At the r²SCAN level, zirconium tin carbide MAX phase shows a calculated density of 7.19 g/cc, an E_compound − E_competing phases of -17 meV/atom, a cohesion energy of 6.44 eV/atom and an electronic density of states at the Fermi level N(EF) of 0.39 per eV per atom. Experiment gives it a density of 7.16 g/cm³ (211 MAX phase, theoretical density from lattice parameters).

According to r²SCAN, the (001) surface of EuAu2Si2 (I4/mmm) (ending in half a plane of Eu over Si) has a surface energy of 1.42 J m⁻².

According to r²SCAN, orthorhombic In2Ag5Mg2 (Amm2, no. 38) has a density of states at the Fermi level of 0.17 per eV per atom.

At the GGA-PBEsol level, tetragonal hafnium silicate (I41/amd, no. 141) shows a lowest Γ-point phonon frequency excluding acoustic modes (imaginary reported as negative) of 135.5 cm-1, an average lattice thermal conductivity at 300 K of 19.47 W/(m K), a κph(300 K) perpendicular to the c axis of 18.67 W/(m K), a c-axis phonon thermal conductivity κph at T = 300 K of 21.06 W/(m K) and an average lattice thermal conductivity of the isotopically pure crystal at 300 K of 19.59 W/(m K). When it is measured, the thermal conductivity is 11 W/(m K) (polycrystal, 295 K).

At the r²SCAN level, YbSbO4 (P-1) shows a spontaneous magnetization of 0.16 T.

At the HSE level, cubic IrTiLiSi (F-43m, no. 216) shows a calculated direct band gap of 2.480 eV.

According to r²SCAN, rhombohedral RhYGe2 (R-3m, no. 166) has a number of 4d electrons per yttrium atom in filled states of 2.2, an occupied Y 4d band centre relative to EF of -2.76 eV, a number of 4d electrons per rhodium atom in filled states of 8.4, an occupied Rh 4d band centre relative to EF of -2.82 eV, a number of 4s electrons per germanium atom in filled states of 1.3 and an occupied Ge 4s band centre relative to EF of -9.11 eV.

According to SevenNet-l3i5 (machine-learned potential), tetragonal BiBaCs (P4/nmm, no. 129) (pressure: 3 GPa) has a C11 of 18.54 GPa, a C12 of 8.00 GPa, a C13 of 14.25 GPa, a C33 of 41.25 GPa and a C44 of -2.90 GPa.

According to r²SCAN+rVV10, Cu3TaS4(110) with a cubic La2O3(110) overlayer has a shortest interatomic distance across the interface of 1.87 angstrom.

According to r²SCAN with HSE06 band edges, the point defect Vac(Sr) in tetragonal NbGaSr2O6 (I4/m, no. 87) (remark: further charges may be stable) has a (2+/−) defect level above the top of the valence band of 0.58 eV, a (2+/−) defect level below the bottom of the conduction band of 4.38 eV, a (−/2−) defect level above the top of the valence band of 0.82 eV and a (−/2−) defect level below the bottom of the conduction band of 4.14 eV.

At the r²SCAN+rVV10 with HSE06 band edges level, the Zn(0001)/NdPdBi(110) contact (remark: this method failed a lab check: a barrier's change between two metals on one substrate; 4f levels left out) shows an n-SBH of 0.246 eV and a p-SBH of -0.0327 eV.

At the r²SCAN level, 6H-perovskite MgBa3Sb2O9 shows a mean on-site interatomic force constant (IFC) for Ba of 94 N/m, a mean on-site interatomic force constant (IFC) for Mg of 136 N/m, a mean on-site interatomic force constant (IFC) for Sb of 624 N/m and a mean on-site interatomic force constant (IFC) for O of 188 N/m.

At the r²SCAN level, rhombohedral Mg5B6O2 (R-3m, no. 166) shows a shear elastic modulus of 124 GPa and an E of 294 GPa.

At the r²SCAN with HSE06 band edges level, Dy on Li's site in RbLiHfS3 (Cmcm) (in the growth that favours it most) shows an energy of defect formation with the Fermi level at the gap centre of 0.96 eV.

At the r²SCAN+rVV10 level, tetragonal Cs4Ge3Br10 (I4/mmm, no. 139) shows a Br 4p-band center vs. VBM (occupied states) of -3.17 eV.

According to r²SCAN+rVV10 with HSE06 band edges, the point defect O(Cl) in hexagonal ErPrH2Cl4 (P-6m2, no. 187) (site 2i at 2/3 1/3 0.14, in equilibrium with the phases into which the crystal would decompose) has an energy of defect formation with the Fermi level at the gap centre of 2.51 eV.